DFT results

1. Cs3Rb2AtO6 (C2/m): r2SCAN energy above the ground-state hull 0.0 meV/atom, mass density 5.46 g/cm^3, spin-orbit-corrected formation energy per atom -1.147 eV atom⁻¹
2. Sc6GeSe2S3 (C2/m), v(Se)^0 center, 36-atom supercell: HSE06 N(E) within ~0.4 eV of E_F 0.361 states/eV per atom
3. Ca3PN (Pm-3m): r²SCAN with spin–orbit coupling Seebeck coefficient at zero doping and T = 600 K -74 μV/K, Seebeck coefficient at zero doping and T = 900 K -59 μV/K
4. RhGa (Pm-3m), constrained to the CoGa lattice: HSE06 (remark: without LO-TO splitting) highest phonon wavenumber at q = 0 (without LO–TO splitting) 282 1/cm
5. Hf2TiV2N5 (R3m), C(N) center (site 1 of 5), 1 in every 20 substituted: r2SCAN (remark: doubtful: the cells may be in different spin or electronic states, so their differences needn't come from the stated change) net magnetic moment of the simulation cell (spin only) 14.78 Bohr magnetons
6. TaFeCoGa (F-43m): r2SCAN Fermi-level density of states 0.28 per eV per atom
7. Nb8V3N12 (R-3m): r2SCAN calculated band-gap energy 0.00 eV
8. Zr2W3Ni (C2), at 8 GPa: HSE06 calculated band-gap energy 0.00 eV
9. YCrO3 (Pnma): r²SCAN+U elastic stiffness constant C11 343 GPa, elastic stiffness constant C12 132 GPa, elastic stiffness constant C13 167 GPa, elastic stiffness constant C22 352 GPa, elastic stiffness constant C23 123 GPa, elastic stiffness constant C33 322 GPa
10. spinel cadmium selenochromite (Fd-3m): rev-vdW-DF2 elastic stiffness c33 91.1 GPa, elastic stiffness c44 32.5 GPa, elastic stiffness c66 32.5 GPa
11. NpO2Br2 (I4/mmm): r²SCAN+rVV10 net spin moment 0.00 μ_B/atom
12. CaAlBr6 (Fm-3m): r2SCAN N(E) within ~0.2 eV of E_F 0.957 states/eV per atom
13. ScAu2Zn2Ga (P-3m1): r2SCAN ΔE_f -0.44 eV atom⁻¹
14. RbYbFeSe3 (Cmcm): r²SCAN+rVV10 energy above the ground-state hull 27 meV/atom, E_coh 4.07 eV atom⁻¹, mass density 5.50 g/cm^3, spin-orbit-corrected formation energy per atom -1.397 eV atom⁻¹
15. Ba2BiTaO6 (R-3), at 15 GPa: PBEsol (remark: without LO-TO splitting) highest phonon wavenumber at q = 0 (without LO–TO splitting) 839 1/cm
16. 2H delafossite silver indium oxide: evGW0 from r²SCAN lowest direct quasiparticle bandgap at the evGW₀ level 2.88 eV; vs measured: AgInO2 (3-layer polytype, R-3m): smallest direct gap = 3.0 eV (powder, diffuse reflectance)
17. Na3FeO3 (P21/c): r2SCAN largest atom-resolved magnetic moment 3.53 Bohr magnetons, magnetic polarization J 0.00 T, energy of the lowest non-ferromagnetic order relative to the ferromagnetic state -205 meV per magnetic atom
18. Ta2Si (P-3m1), -2% biaxial strain in the (10-10) plane: HISS (remark: without LO-TO splitting) highest phonon wavenumber at q = 0 (without LO–TO splitting) 460 1/cm
19. Zn0.9375Cd0.0625S0.25Se0.75/AlP on GaAs0.1875P0.8125(110): HSE06 with spin–orbit coupling VBO (Zn0.9375Cd0.0625S0.25Se0.75 relative to AlP) 0.0569 eV, calculated bandgap of Zn0.9375Cd0.0625S0.25Se0.75 2.41 eV, calculated bandgap of AlP 2.24 eV
20. SrAg2F4 (Cmmm): r2SCAN V/N 15.0 Å^3/atom
21. La2Cu7In3 (P2/m): r2SCAN Fermi-level density of states 0.48 per eV per atom
22. BaRhSbO6 (P312): r²SCAN and HSE06 (remark: signs depend on the cell's orientation) piezoelectric matrix element e14 (stress-charge form) 0.02 C m⁻², piezoelectric matrix element e22 (stress-charge form) -0.23 C m⁻²
23. SrGe2F6 (C2/m): r²SCAN with spin–orbit coupling E_g (r2SCAN+SOC) 4.24 eV
24. Ba8Al10O5(BO3)12 (P-1): r2SCAN calculated band-gap energy 5.13 eV
25. Y6AsTe3S2 (C2/m): r²SCAN+rVV10 ε_2 at 3 eV excluding the intraband (Drude) term 4.2, ε_2 at 5 eV excluding the intraband (Drude) term 8.1
26. MnTi2Te6 (C2/m): r²SCAN+rVV10 modulus of the titanium nuclear quadrupole coupling e²Qq/h 12.5 MHz, frequency of the uppermost Ti NQR line 2.62 MHz
27. SrMnSi2O6 (C2/c), at 600 K: r²SCAN+U frequency at 50% cumulative lattice thermal conductivity 90 1/cm, frequency at 90% cumulative lattice thermal conductivity 524 1/cm
28. ZrIr2 on c-BN(110): r2SCAN interface energy E_int 4.04 J/m²
29. BaAu2As2 (C2/m): r2SCAN Ba 5p electron count per atom (filled states) 6.0, occupied Ba 5p band center relative to the Fermi level -13.68 eV, Au 5d electron count per atom (filled states) 9.6, occupied Au 5d band center relative to the Fermi level -4.58 eV, As 4s electron count per atom (filled states) 1.8, occupied As 4s band center relative to the Fermi level -10.85 eV
30. CoIr3 (Pm-3m): r2SCAN mean net atomic charge of Co from Bader analysis 0.63 e, mean net atomic charge of Ir from Bader analysis -0.21 e
31. Sr4Ni (Cmce): r²SCAN+rVV10 Fermi-level DOS projected onto Sr 4d orbitals (per eV per Sr atom) 0.56, Fermi-level DOS projected onto Ni 3d orbitals (per eV per Ni atom) 0.098
32. CaPd4P3 (P4/mmm): r2SCAN shear modulus 46.4 GPa, E 125 GPa, ν 0.35, mass density 7.18 g/cm^3, bulk modulus −V(∂P/∂V) 135 GPa, elastic anisotropy (universal index) 0.11